Formula & Space group & System & Method & Formation energy [eV/atom] & measured \\
\hline
YAg & Pm-3m & no spin & r²SCAN & -0.32 & YAg (Pm-3m): formation enthalpy -53.6 kJ/mol, or -0.278 eV/atom \\